{"formula": "wurtzite-stannite MgCu2SiS4", "case": "Sr replacing Mg, 1 in every 4 substituted", "lab value": "undoped MgCu2SiS4 (Pmn21): band gap 3.2 eV (powder, UV/Vis/NIR diffuse reflectance)", "xc": "r²SCAN", "theoretical widest gap near the Fermi level [eV]": 2.210, "theoretical gap between filled and empty levels [eV]": 2.210}